First-principles data

Calculations on MgCr2HfS6 (space group R3) with r²SCAN+SOC yield a spin contribution to the magnetization of 0.37 T.
Calculations on MgBeSi₂P₄ (space group I4̄, tetragonal) with HSE06 yield a theoretical band gap of 2.0 eV.
With r2SCAN, we obtain for titanium iron antimonide (Ti₂FeSb) (space group P2₁/m, monoclinic) an average net Bader charge per Ti atom of 1.04 e, an average net Bader charge per Fe atom of -0.76 e and an average net Bader charge per Sb atom of -1.32 e.
Calculations on the interface between LaSi and diamond(110) with r2SCAN yield an interface energy E_int of 3.67 J m⁻².
Calculations on V₃Rh₅ intermetallic (space group Amm2, orthorhombic) with r2SCAN yield a theoretical band gap of 0.0 eV.
Calculations on neutral V_As in ScAsS (space group P4/nmm, tetragonal) with r²SCAN+rVV10 yield a change in net magnetic moment per vacancy of 0.00 μ_B.
With r²SCAN+rVV10, we obtain for cesium cobalt americium sulfide (CsCoAmS₃) (space group Cmcm, orthorhombic) an electric field gradient Vzz at Cs of 6.54 ×10²¹ V/m², a η of the EFG at Cs of 0.92, an unsigned quadrupole coupling constant (QCC) of Cs of 0.542 MHz, a Cs NQR frequency ν_NQR (highest line) of 0.105 MHz, an electric field gradient Vzz at Co of 3.16 ×10²¹ V/m² and a η of the EFG at Co of 0.88.
Calculations on calcium silver fluoride (CaAgF₄) (space group I4/mcm, tetragonal) with r2SCAN yield an ω_max of 488 1/cm, a highest Γ-point LO phonon wavenumber of 480 1/cm, a phonon band centre of 241 1/cm, a Debye temperature θD from the average phonon frequency of 462 K, a largest phonon band gap of 0 1/cm and a phonon zero-point energy EZP of 44.8 meV per atom.
Calculations on YInCu2Sn2S6 (space group C2) with r2SCAN yield an Y–neighbour distance averaged over the 6 closest atoms of 2.750 Å and an In–neighbour distance averaged over the 6 closest atoms of 2.671 Å.
Calculations on YNbFe₂ intermetallic (space group P4/mmm, tetragonal) with r2SCAN yield a N_4d(EF) of Y in states/(eV·Y atom) of 0.77, a N_4d(EF) of Nb in states/(eV·Nb atom) of 0.59 and a N_3d(EF) of Fe in states/(eV·Fe atom) of 0.75.
Calculations on the Ca_Zr-Sr_Zr associate in monoclinic ZrO₂ (space group P2₁/c, monoclinic) with r2SCAN yield a lowest total energy found for defects 4.56 Å apart minus that of the nearest pair in the -4 charge state of -0.20 eV.
Calculations on magnesium copper silicide (MgCuSi) (space group P4/nmm, tetragonal) with r2SCAN yield a plasma frequency of 6.17 eV, a vF,rms of 8.98 ×10⁵ m/s, a ρ·λ of 12.0 ×10⁻¹⁶ Ω m², a lowest Drude plasma frequency of 4.85 eV, a largest principal value of ωp of 6.73 eV and a ρ × λ (best axis) of 10.3 ×10⁻¹⁶ Ω m².
With r²SCAN+rVV10 and r²SCAN, we obtain for MgCdSe2 (space group Cm) a ⟨ħω_LO⟩ of 31 meV.
With r2SCAN, we obtain for La₈O₈Te₃Se (space group P4/mmm, tetragonal) (absolute temperature 300 K) a size of cubic forces relative to harmonic forces in per cent for classical thermal motion of 14 and a % of heat-carrying phonon scattering from 4ph processes of 11.
Calculations on TlWAsO₆ (space group Ima2, orthorhombic) with r2SCAN yield a mean Bader atomic volume of thallium of 29.7 Å³, a mean Bader atomic volume of tungsten of 8.8 Å³, a mean Bader atomic volume of arsenic of 5.7 Å³ and a mean Bader atomic volume of oxygen of 12.9 Å³.
Calculations on Ca₃Al₃TaSi₂O₁₄ (space group P321, trigonal) with r2SCAN (remark: signs depend on the cell's orientation) yield a lattice contribution to the linear electro-optic coefficient r11 of 0.60 pm/V and a lattice contribution to the linear electro-optic coefficient r41 of -0.06 pm/V.
Calculations on Ca₅La intermetallic (space group P6̄2m, hexagonal) with r2SCAN yield a N_3d(EF) of Ca in states/(eV·Ca atom) of 0.54, a N_5d(EF) of La in states/(eV·La atom) of 1.16 and a N_4f(EF) of La in states/(eV·La atom) of 0.053.
With PBEsol, we obtain for AlGa₂P₂Sb (space group Imm2, orthorhombic) a theoretical band gap of 0.7 eV.
Calculations on fluorite-type PtGa₂ with r2SCAN yield a volume of 17 Å³/atom. Measurements on it find a volume of 17.21 Å³/atom (diffraction).
Calculations on a (1 0 1) slab of potassium manganese vanadium oxide (K₂MnV₂O₇) (space group P4̄2₁m, tetragonal) with r²SCAN+U yield a specific surface energy of 0.4 J m⁻².
With PET-OMat-S (machine-learned potential), we obtain for calcium uranium silicide (CaUSi₄) (space group I4̄m2, tetragonal) (SL with (m, n) = (1, 1)) a compression modulus of 85 GPa.
With r²SCAN+SOC, we obtain for electrons in AgCuO2 (space group C2/m) (remark: The undoped crystal's own electrons and holes change the coefficient by 10 μV/K or more up to 10²⁰ per cm³ at 300 K, up to 10²¹ at 600 K and up to 10²¹ at 900 K, and the second set's often at heavier doping and lower temperature too. Those values hang on the overlap, and on giving electrons and holes the same relaxation time. r2SCAN can close a real gap. HSE06 gives these bands a gap of 0.83 eV) a Seebeck coefficient S at T = 300 K and doping concentration 1e+18 cm⁻³ of -22 μV/K, a Seebeck coefficient S at T = 300 K and doping concentration 1e+19 cm⁻³ of -25 μV/K, a Seebeck coefficient S at T = 300 K and doping concentration 1e+20 cm⁻³ of -56 μV/K and a Seebeck coefficient S at T = 300 K and doping concentration 1e+21 cm⁻³ of -105 μV/K.
Calculations on Sr₂NiRhSn₄ intermetallic (space group Amm2, orthorhombic) with r2SCAN yield a volume of 24 Å³/atom.
Calculations on yttrium silver selenide (YAgSe₂) (space group P4̄2₁m, tetragonal) (absolute temperature 300 K) with r2SCAN yield a κL along a of 1.6 W/(m·K), a lattice contribution to the b-axis thermal conductivity of 1.6 W/(m·K) and a lattice thermal conductivity along the c axis of 1.5 W/(m·K).